Benchmark for ErPt3 (Pm-3m)

Volume. In the lab it is 16.63 Å³/atom (diffraction). Calculations give 17.8 Å³/atom with rVV10, 16.58 Å³/atom with r²SCAN+rVV10, 16.73 Å³/atom with HSE, 16.46 Å³/atom with GGA-PBEsol, 16.53 Å³/atom with r²SCAN0, 17.21 Å³/atom with GGA-PBE, 16.81 Å³/atom with r²SCAN, 19.05 Å³/atom with vdW-DF2, 15.95 Å³/atom with HSE06+D3, 16.59 Å³/atom with vdW-DF-cx, 17.6 Å³/atom with RPBE, 16.73 Å³/atom with PBE0, 16.85 Å³/atom with optB86b-vdW and 16.07 Å³/atom with DFT-LDA.

Lattice constant a. Experiment gives 4.052 Å (diffraction) and 4.05 Å (ordered Cu3Au type). Calculations give 4.182 Å with BLYP, 4.145 Å with rVV10, 4.051 Å with PBE+D3, 4.038 Å with GGA-PBEsol, 4.027 Å with SCAN, 4.06 Å with HSE, 4.099 Å with GGA-PBE, 4.06 Å with PBE0, 4.006 Å with DFT-LDA, 4.046 Å with OFR2, 4.12 Å with revPBE, 4.101 Å with optB88-vdW, 4.126 Å with BEEF-vdW and 4.066 Å with r²SCAN.

Formation energy. Experiment gives -370 kJ/mol, or -0.97 eV per atom (formation enthalpy, by direct synthesis calorimetry) and -374.4 kJ/mol, or -0.9701 eV/atom (formation enthalpy, powder, direct synthesis calorimetry). Calculations give -1.209 eV/atom with SCAN, -1.045 eV/atom with GGA-PBE, -1.029 eV/atom with revPBE, -1.107 eV/atom with OFR2, -1.04 eV/atom with revTPSS, -1.049 eV/atom with AM05, -1.155 eV/atom with r²SCAN, -1.104 eV/atom with DFT-LDA, -1.058 eV/atom with BEEF-vdW, -1.23 eV/atom with HSE06+D3, -1.062 eV/atom with PBE+D3, -1.108 eV/atom with BLYP, -1.09 eV/atom with optB86b-vdW and -1.069 eV/atom with GGA-PBEsol.